DFT results

formula, space group, system, functional, remark, result, expt.
orthorhombic CaHf₂N₃, "Immm, #71", -, DFT (r2SCAN), -, mean Bader charge (Ca) 1.44 e; mean Bader charge (Hf) 2.13 e; mean Bader charge (N) -1.90 e, -
tetragonal CrNiAl₂, "P4/mmm, #123", -, DFT (r2SCAN), -, field gradient Vzz (Cr) 2.16 ×10²¹ V/m²; field gradient's asymmetry (Cr) 0.00; quadrupole coupling size (Cr) 7.83 MHz; highest NQR line (Cr) 3.92 MHz; field gradient Vzz (Ni) 2.78 ×10²¹ V/m²; field gradient's asymmetry (Ni) 0.00, -
cubic MnCoRhGa, "F4̄3m, #216", -, DFT (r2SCAN), -, "electrons per atom (filled shells, Mn 3d) 5.6; band centre from the Fermi level (filled shells, Mn 3d) -2.60 eV; electrons per atom (filled shells, Co 3d) 7.9; band centre from the Fermi level (filled shells, Co 3d) -1.85 eV; electrons per atom (filled shells, Rh 4d) 8.4; band centre from the Fermi level (filled shells, Rh 4d) -2.96 eV", -
cubic Au₂Se, "Pn3̄m, #224", -, DFT-PBEsol, -, density 9.433 g/cm³; lattice constant a 5.501 Å; mean distance from the Au site to its 2 nearest neighbours 2.382 Å, -
cubic ordered RuGa₀.₅Al₀.₅, "Fm3̄m, #225", -, DFT (r2SCAN), -, shear modulus 112 GPa; Young's modulus 288 GPa; Poisson ratio 0.29; density 9.28 g/cm³; hydrostatic bulk modulus 226 GPa; universal anisotropy index 0.25, -
CsPrCdTe3, Cmcm, -, r²SCAN+rVV10, -, volume 38.7 Å³/atom, "volume 38.59 Å³/atom (293 K, diffraction)"
monoclinic MgMn₆O₁₂, "Cc, #9", -, r²SCAN+U, -, nearest neighbours (Mn–O) 1.82 Å; nearest neighbours (Mg–O) 1.96 Å, -
orthorhombic Sr₂PdCuIn₄, "Amm2, #38", -, DFT (r2SCAN), -, plasma frequency 4.21 eV; rms Fermi velocity 6.51 ×10⁵ m/s; resistivity times mean free path 19.5 ×10⁻¹⁶ Ω m²; lowest plasma frequency 3.79 eV; highest plasma frequency 4.45 eV; resistivity times mean free path along best axis 17.3 ×10⁻¹⁶ Ω m², -
hexagonal YAg₂Al₃, "P6/mmm, #191", -, DFT (r2SCAN), -, formation energy -0.36 eV/atom, -
Rh3PtSn4, Pm, -, DFT (r2SCAN), -, states at Fermi level with spin-orbit coupling 0.38 per eV per atom, -
rhombohedral KZn₂BO₃Cl₂, "R32, #155", -0.75% (0001) biaxial strain, hybrid DFT (HSE06), -, lowest optical phonon at the zone centre (negative if imaginary) 45.08 cm⁻¹, -
triclinic C₈H₈Ag₂N₄O₅S, "P1̄, #2", -, hybrid DFT (HSE06), -, computed least direct gap 2.48 eV; computed band gap with spin-orbit coupling 2.47 eV, -
GaAl4As4Sb, Imm2, on the lattice of InAl4As4Sb, DFT (r2SCAN), -, computed band gap 1.34 eV, -
hexagonal TiRuGa, "P6̄2m, #189", -, PET-OMat-S (machine-learned potential), -, formation energy -0.52 eV/atom, -
ScZr2Ti2, P4/mbm, -, DFT (r2SCAN), -, colour CIELAB (L*) 82; colour CIELAB (a*) 1; colour CIELAB (b*) 1; colour CIELAB (C*) 1, -
orthorhombic Sr₂MgAs₂, "Cmc2₁, #36", "aluminum substituting for magnesium (Al_Mg), growth conditions most conducive to defect formation", r²SCAN+rVV10 with HSE06 band edges, -, formation energy with Fermi level in mid gap 0.20 eV, -
orthorhombic Mn₅Co₆Ge, "Immm, #71", "double counting: fixed, kelvin: 600", r²SCAN+DMFT at 600 K with a fixed double counting, -, "magnetic ions' share of the states at the poorer edge of the gap by DMFT, taken as 0 if there is no gap or a wide band sets it 0.00 %", -
CuAu8In2, C2/m, -, DFT (r2SCAN), -, quadrupole coupling size (In) 73.6 MHz; highest NQR line (In) 11.5 MHz, -
LiCm(CO3)2, C2/c, -, DFT (r2SCAN), -, computed band gap with spin-orbit coupling 3.70 eV, -
V2Pd3Pt4, C2/m, -, DFT (r2SCAN), -, shear modulus 96.0 GPa; Young's modulus 251 GPa; Poisson ratio 0.31; density 15.1 g/cm³; hydrostatic bulk modulus 219 GPa; universal anisotropy index 0.74, -
a-Si₀.₆Y₀.₄O₁.₈, -, -, r²SCAN+rVV10, a learned potential made the glass, density 3.59 g/cm³, -
Mn2GeAl, P4/mmm, -, DFT-PBEsol, -, longitudinal speed of sound in a polycrystal 6.092 km/s; transverse speed of sound in a polycrystal 2.966 km/s; elastic Debye temperature 431.8 K, -
Cs₂NaFeCl₆ double perovskite, "Fm3̄m, #225", -, DFT (r2SCAN), without LO-TO splitting, highest zone-center phonon frequency 287 cm-1, "highest zone-centre phonon 299.7 cm⁻¹ (single crystal, 110 K, polarised Raman scattering)"
trigonal HgSb₂, "P3̄m1, #164", -, r²SCAN+rVV10, -, volume 28.7 Å³/atom, -